First-principles data

r²SCAN+rVV10 with HSE06 band edges predicts that substitutional N on the Te site (NTe) in kesterite Ag2ZnSnTe4 (in the growth limit that most favours this defect) has a charge-state 0 formation energy (E_F at the VB maximum) of 3.66 eV and a charge-state -1 formation energy (E_F at the VB maximum) of 3.70 eV.
DFT-HSE06 gives Pd7Se [Fm-3m, #225] an E_form of -0.04 eV per atom.
DFT-r2SCAN gives D03 Ta3W a lowest optical-branch frequency at the BZ center (negative for an imaginary mode) of 148.1 cm^-1, a λ_e-ph of 0.642 and an electron mean free path λ (300 K) of 5.494 nm.
r²SCAN+rVV10 predicts that Zr2As2Te [R-3m, #166] has a net magnetic moment μ of 0.00 μB per atom.
r²SCAN+rVV10 shifted to the HSE06 gap predicts that C8H8Cl2CoN4S2 [C2/c] has a refractive index n_b at 589 nm of 1.80, a n(589 nm) at 47° from the a axis of 1.86 and a refractive index (589 nm, 22° from c) of 2.13.
HISS predicts that a (110) surface slab of Ca3SnSe4 (around 12 Å thick, {100} surface in the parent cubic setting) has an electron affinity of 2.43 eV.
DFT-r2SCAN predicts that shandite (Ni3Pb2S2) has a net magnetic moment μ of 0.00 μB per atom.
MACE-MPA-0+D3(BJ) (machine-learned potential) predicts that hafnium trisulphide [P21/m, #11] ([100]–[010] shear strain: +3.6%) (remark: without LO-TO splitting) has a top zone-centre optical mode of 482 cm^-1. In the lab, unstrained HfS3 (monoclinic P2_1/m, P21/m) shows a highest zone-centre phonon of 524 cm⁻¹ (single crystal, 300 K, Raman).
DFT-HSE06 gives C6H18Cl4CoN2 [P-1, #2] a computed energy gap of 4.77 eV.
DFT-HSE06 gives lutetium tungstate [C2/c, #15] a high-frequency dielectric constant ε_∞ of 3.81, a n of 1.95, a linear birefringence of 0.042, a sub-bandgap reflectance of 0.104 and an electronic polarisability of 25.5 Å³ per formula unit.
AM05 predicts that La4Ni6Au2SiGe7 [I-42m, #121] (remark: doubtful: it includes the strain energy of another functional's geometry) has an E_form of -0.74 eV per atom.
DFT-r2SCAN predicts that Sc3Zr3IrTe2 [P-62m, #189] has a modulus of rigidity of 49.8 GPa, an elastic modulus of 128 GPa, a Poisson's ratio of 0.28, a ρ of 7.15 g/cc, a bulk modulus of 97.1 GPa and a universal anisotropy index A^U of 0.31.
r²SCAN with HSE06 band edges gives Al on Hf's site in LaCuHf2N4 [Cmcm] (in equilibrium with the phases into which the crystal would decompose) a charge-state 0 formation energy (E_F at the VB maximum) of 3.12 eV and a charge-state -1 formation energy (E_F at the VB maximum) of 3.12 eV.
r²SCAN+rVV10 gives Ba3Al2As4 [Pnma, #62] (calculated at 600 K) a median MFP of heat-carrying phonons of 19 nm, a median group speed of heat-conducting phonon modes of 2.1 km s⁻¹ and a median phonon scattering time for heat-carrying modes of 7.8 ps.
DFT-HSE06 predicts that substitutional vanadium on the Ge site in germanium(IV) selenide [Fdd2, #43] (on the 16b lattice site at 0.12, 0.14, -0.02) has a (+/0) thermodynamic transition level above the valence band edge of 0.22 eV, a (+/0) thermodynamic transition level below the conduction band edge of 2.26 eV, a (0/-) thermodynamic transition level above the valence band edge of 1.32 eV and a (0/-) thermodynamic transition level below the conduction band edge of 1.17 eV.
DFT-r2SCAN gives Sc6PdP2S3 [C2/m, #12] a C44 of 82.5 GPa, a C55 of 46.1 GPa, a C66 of 45.9 GPa, a C15 of 18.2 GPa, a C25 of -9.2 GPa and a C35 of -8.6 GPa.
r²SCAN+rVV10 gives NaMnPaSe4 [Imma, #74] an E_form of -1.30 eV per atom.
PET-OMat-S (machine-learned potential) gives YScPdAg [Amm2, #38] a lowest optical-branch frequency at the BZ center (negative for an imaginary mode) of 81.23 cm^-1.
DFT-r2SCAN gives Ca4Ti4GeSi3O20 [P1, #1] a m_h* (16° from a*) of 1.5 mₑ and an effective mass of holes at 16° to the b-axis of 6.8 mₑ.
DFT-r2SCAN gives Y2RuSi2 [P4/mbm, #127] an interband contribution to ε_2 at 0.5 eV of 34, an interband contribution to ε_2 at 0.75 eV of 25, an interband contribution to ε_2 at 1 eV of 24, an interband contribution to ε_2 at 1.25 eV of 19, an interband contribution to ε_2 at 1.5 eV of 14 and an interband contribution to ε_2 at 2 eV of 14.
DFT-r2SCAN gives ZrMnPt6 [P4/mmm, #123] a width of the photon-energy interval showing hyperbolic behaviour of 0.00 eV, a C* (CIE L*C*h) of 2, a lightness L* of 82, a CIELAB a* of 1, a CIE b* of -1 and a minimum plasma energy over polarizations of 4.00 eV.
DFT-HSE06 predicts that SnGeCl4 [C2/m, #12] has a computed minimum direct energy gap of 3.45 eV, a computed band gap including spin-orbit coupling of 3.17 eV and a computed E_g^dir (with SOC) of 3.42 eV.
HSE06+D3(BJ) gives Ge3S4Te2 [P3m1, #156] (+1% biaxial (0001) strain at constant perpendicular cell length) a computed energy gap of 0.00 eV.
DFT-HSE06 predicts that Pb4SnTe5 (100) [I4/mmm, #139] (d_slab = 4.5 Å) (remark: doubtful: it includes the strain energy of another functional's geometry) has an E_surf of 0.17 J/m2.
DFT-r2SCAN predicts that AuSn2P [R3m, #160] has an average Au Bader charge of -0.69 e, an average Sn Bader charge of 0.81 e and an average P Bader charge of -0.93 e.
r²SCAN+rVV10 predicts that C8H12O4 [P-1, #2] has a hole effective mass at 10 degrees from the crystallographic a direction of 6.7 mₑ and a m_h* (3° from c) of 14 mₑ.
DFT-r2SCAN gives scandium digermanide [Cmcm, #63] a modulus of rigidity of 60.0 GPa, an elastic modulus of 146 GPa, a Poisson's ratio of 0.22, a ρ of 5.72 g/cc, a bulk modulus of 83.2 GPa and a universal anisotropy index A^U of 0.52.
PET-OMat-S (machine-learned potential) predicts that IrAgNi2Al4 [I4mm, #107] has a shear modulus (VRH average) of 45.64 GPa, a Hill Young's modulus E_H of 124.3 GPa, a stiffness matrix element C11 of 243.0 GPa, a stiffness matrix element C12 of 71.10 GPa, a stiffness matrix element C13 of 137.9 GPa and a stiffness matrix element C33 of 167.8 GPa.
DFT-r2SCAN gives La2Pt3P [R-3m, #166] an average volume per atom of 19.4 Å3/atom.
DFT-r2SCAN gives BaAgAu2Zn2 [P-3m1, #164] a ratio of absorption cross-section to particle volume for a small sphere suspended in water at wavelengths of 400 to 700 nm of 25 μm²/μm³ and a ratio of absorption cross-section to particle volume for a small sphere suspended in water at wavelengths of 700 to 1350 nm of 3.9 μm²/μm³.
DFT-PBEsol predicts that SnGe6Pb [R3m, #160] has an E_form of 0.14 eV per atom.
r²SCAN+rVV10 gives BiScO4 [P2/c, #13] a computed energy gap of 1.56 eV.